We ran PBEsol+DMFT at 600 K with a fixed double counting on cubic Cu3 O1 Zr3 (space group Fd-3m) and found that its proportion of states on the magnetic ions at the poorer edge of the DMFT band gap, defined as 0 if the gap is absent or set by a broad band is 0.00 %.
When tetragonal K2 Mg1 S4 Si1 (space group I-42m) is calculated with GGA-PBEsol, the single-crystal elastic constant C33 is 96.82 GPa, the single-crystal elastic constant C44 is 11.45 GPa, the highest Gamma-point phonon wavenumber of the calculated cell is 503.7 cm⁻¹, the Poisson's ratio (Hill) is 0.270, the polycrystalline longitudinal elastic wave velocity v_l is 4.599 km/s and the polycrystalline transverse sound velocity is 2.581 km/s.
When MgIn2Sn (space group P4/mmm) is calculated with r²SCAN, the imaginary part of the dielectric constant due to interband transitions at 0.5 eV is 97, the imaginary part of the dielectric constant due to interband transitions at 0.75 eV is 68, the imaginary part of the dielectric constant due to interband transitions at 1 eV is 85, the imaginary part of the dielectric constant due to interband transitions at 1.25 eV is 43, the imaginary part of the dielectric constant due to interband transitions at 1.5 eV is 28 and the imaginary part of the dielectric constant due to interband transitions at 2 eV is 21.
We ran HSE on Nb-site La in hexagonal Nb3 S4 (space group P63/m) (x_La = 16.7%) and found that its average DOS within approximately ±0.4 eV of the Fermi level is 0.253 states/eV per atom.
We ran r2SCAN+rVV10 on MgHgSeS (space group R3m) and found that its bulk elastic modulus is 55 GPa.
We ran r2SCAN+rVV10 on monoclinic ordered La3GeSe0.5S1.5 (space group C2/m) and found that its mean energy of the filled germanium 4p states measured from the Fermi level is -1.29 eV, its n(Se 4p) per atom summed over filled states is 4.5, its mean energy of the filled selenium 4p states measured from the Fermi level is -4.08 eV, its n(S 3p) per atom summed over filled states is 4.6 and its mean energy of the filled sulfur 3p states measured from the Fermi level is -4.28 eV.
When orthorhombic F7 Hf1 K1 Pd1 (space group Pnna) is calculated with r²SCAN, the electron m* (∥ c) is 22 m0.
When LiSr8 (space group I4/mmm) is calculated with r²SCAN, the electron population outside the atomic regions per formula unit is 1.15.
When tetragonal Ca2 Mg1 Sn1 (space group P4/mmm) is calculated with r²SCAN, the mean Bader charge on calcium atoms is 1.26 e, the mean Bader charge on magnesium atoms is -0.27 e and the mean Bader charge on tin atoms is -2.25 e.
When tetragonal Au1 Pd3 Zr2 (space group P4mm) is calculated with r²SCAN, the electronic density of states N(E_F) with SO coupling is 0.30 per eV per atom.
When orthorhombic Br1 La1 Po1 (space group Pnma) is calculated with r2SCAN+rVV10, the mean Bader charge on lanthanum atoms is 1.79 e, the mean Bader charge on polonium atoms is -1.04 e and the mean Bader charge on bromine atoms is -0.75 e.
When cubic H6 Ir1 K1 Rb2 (space group Fm-3m) is calculated with r²SCAN, the distance to the convex hull is 0.0 meV atom⁻¹, the cohesive energy per atom is 2.80 eV/atom, the crystal density is 4.34 g/cm^3 and the SOC-corrected formation energy is -0.454 eV/atom.
We ran r2SCAN+rVV10 on triclinic Y[B(OH)4](SO4)·2H2O (space group P-1) and found that its conduction-band mass along the layers is 0.61 m0, its electron DOS effective mass is 0.59 m0, its conduction-band effective DOS at room temperature is 1.1e+19 per cm³, its energy of the next conduction band above the lowest one is 0.44 eV, its m_h is 6.7 m0 and its m_h* (∥ layers) is 4.8 m0.
When monoclinic Ge1 Li2 Te4 Zr1 (space group P2/m) is calculated with r2SCAN+rVV10, the mean Bader charge on lithium atoms is 0.90 e, the mean Bader charge on zirconium atoms is 1.81 e, the mean Bader charge on germanium atoms is 0.53 e and the mean Bader charge on tellurium atoms is -1.03 e.
We ran r2SCAN+U on monoclinic Cu3 O4 Ti1 (space group P2/m) and found that its Θ_CW is -5.7 K.
When ScNi4Cd (space group F-43m) is calculated with SevenNet-0 (machine-learned potential), the cell volume per atom is 13.6 A^3/atom.
When CsS2IO8 (space group C2/m) is calculated with r²SCAN, the average atomic basin volume of cesium from Bader analysis is 36.0 Å³, the average atomic basin volume of sulfur from Bader analysis is 3.8 Å³, the average atomic basin volume of iodine from Bader analysis is 26.0 Å³ and the average atomic basin volume of oxygen from Bader analysis is 17.2 Å³.
When Ba4AgAu2Bi (space group R-3m) is calculated with PET-OMat-S (machine-learned potential), the formation energy is -0.65 eV/atom.
We ran r²SCAN on monoclinic Bi4 Rh7 S4 (space group C2/m) and found that its reflectance (λ = 450 nm) is 48 %, its reflectance (λ = 550 nm) is 50 %, its reflectance (λ = 633 nm) is 50 % and its reflectance (λ = 650 nm) is 50 %.
We ran r²SCAN on orthorhombic Fe14 Ge1 Ti1 (space group Cmmm) and found that its formation energy is -0.07 eV/atom.
When tetragonal Hf3 N2 (space group I4/mmm) is calculated with r²SCAN, the magnetization M is 0.00 μB/atom.
We ran r2SCAN+U on Dy-211 (BaDy2CuO5) and found that its ⟨μ_spin(Cu)⟩ including induced moments is 1 Bohr magnetons.
We ran r²SCAN on tetragonal lead(II) titanate (-1.2% [100] uniaxial strain) and found that its crystal density is 7.642 g/cm^3, its mean nearest-neighbor separation is 1.989 Å, its shortest center-to-vertex distance in the Pb coordination polyhedron is 2.486 Å, its first-shell Pb bond distance (max.) is 2.799 Å and its mean strain normal to the load axis is 1.134 %. As measured, unstrained PbTiO3 (P4mm) has a density of 7.9 g/cm³ (single crystal).
When tetragonal Mn1 Pd2 Ta1 (space group I4/mmm) is calculated with BEEF-vdW (remark: not the ground state), the cell volume per atom is 15.4 A^3/atom.
When the (100) surface of monoclinic Ni1 Pt1 (space group C2/m) (top layer Ni, then Pt) is calculated with r²SCAN, the work function Φ is 5.06 eV.
When monoclinic O4 Po1 Ti1 (space group Pc) is calculated with r2SCANh, the cell volume per atom is 12.4 A^3/atom.
When LiNbO3-type lithium metatantalate is calculated with G0W0 with the Bethe-Salpeter equation (from r2SCAN), the calculated E_g^opt (G0W0+BSE) is 5.31 eV, the G0W0-BSE energy of the first direct exciton is 5.34 eV and the calculated exciton binding energy included in the optical gap is 0.65 eV. When it is measured, the band gap is 4.71 eV (UV absorption edge).
We ran r2SCAN+U on trigonal Br6 Ca1 Np1 Rb1 (space group P-31c) and found that its closest Ca–Br contact distance is 2.90 Å, its closest Np–Br contact distance is 2.92 Å and its closest Rb–Br contact distance is 3.46 Å.
When trigonal ordered CsNpSe0.5S1.5 (space group P3m1) is calculated with r2SCAN+rVV10, the V_zz at the Se nucleus is 0.91 ×10²¹ V/m² and the asymmetry parameter of the electric field gradient at Se is 0.82.
We ran r2SCAN+U on Ca2GdMoO6 (space group P21/c) and found that its distance to the convex hull is 42 meV atom⁻¹ and its crystal density is 5.42 g/cm^3.
When orthorhombic cesium manganate(VI) (space group Pnma) is calculated with r2SCAN+U, the bulk elastic modulus is 26 GPa.
We ran r²SCAN on orthorhombic I1 N1 Zn2 (space group Pnma) and found that its average electron effective mass is 0.21 m0.